DFT results

- orthorhombic Li2NiTiO4 (Imma): r²SCAN volume 8.8 A^3/atom
- hexagonal YRu3B2 (P6/mmm), P substitutional on B (P_B), 8.33% P: GGA-PBE mean density of states in a window of roughly ±0.4 eV centred on E_F 0.620 states/eV per atom
- cubic Ca2Ge (Fm-3m): HSE06 calculated lowest direct bandgap 1.08 eV
- rhombohedral Sb2Se2Te (R3m), two-dimensional structure, 3 layers: PBE+D3(BJ) cleavage energy 0.50 J m-2
- zinc-blende ZnSe (F-43m), -0.75% biaxial strain in the (001) plane: AM05 volume 23.0 A^3/atom; vs lab value: unstrained ZnSe (F-43m): volume = 22.76 Å³/atom (diffraction)
- rhombohedral HgHfF6 (R-3): r²SCAN+U total magnetic moment per atom 0.00 μB/atom
- tetragonal ordered LiMg0.5Hg0.5Sb (I-42d): r²SCAN, averaged at 300 K avg. m_h* 0.37 mₑ
- orthorhombic Na2CaCuF7 (Cmmm): r²SCAN D_calc 3.34 g/cm3, energy of cohesion 4.19 eV atom⁻¹
- tetragonal RuO2 (P42/mnm), at 3 GPa: GGA-PBE volume 10.5 A^3/atom; vs lab value: RuO2 (P42/mnm) at ambient pressure: volume = 10.45 Å³/atom (diffraction)
- SrSi (Cmcm): GGA-PBE mean density of states in a window of roughly ±0.2 eV centred on E_F 0.378 states/eV per atom
- LaPd2Ge2 (I4/mmm): GGA-PBEsol mean density of states in a window of roughly ±0.2 eV centred on E_F 0.559 states/eV per atom
- epsilon-HfH2 (I4/mmm), +1.6% biaxial strain in the (001) plane: GGA-PBE mean density of states in a window of roughly ±0.2 eV centred on E_F 0.148 states/eV per atom